DFT results

r²SCAN+rVV10 predicts that monoclinic Mn3As2 (manganese arsenide) [P21/m, #11] has a mh* along the heaviest direction of 3.43 m_0, a separation ΔE between the top valence band and the next lower band at the hole band edge of 0.56 eV, a smallest vertical gap to the next band up among states near the conduction band edge of 0.04 eV and a minimum energy spacing between the highest and second-highest valence bands near the band edge of 0.27 eV.
rev-vdW-DF2 gives B2 rhodium aluminide a cell volume per atom of 13.5 Å3/atom.
DFT-PBEsol gives half-Heusler niobium iron antimonide a lattice parameter along the a axis of 5.888 Å, a theoretical density of 8.803 g cm⁻³, an average nearest-neighbor distance of 2.549 Å and an avg. distance from Fe to its 8 NNs of 2.549 Å. Experimentally, it has a = 5.956 Å (300 K, powder XRD).
DFT-HSE06 gives rhombohedral K3LuI6 (potassium lutetium iodide) [R-3, #148] a calculated Eg of 4.77 eV.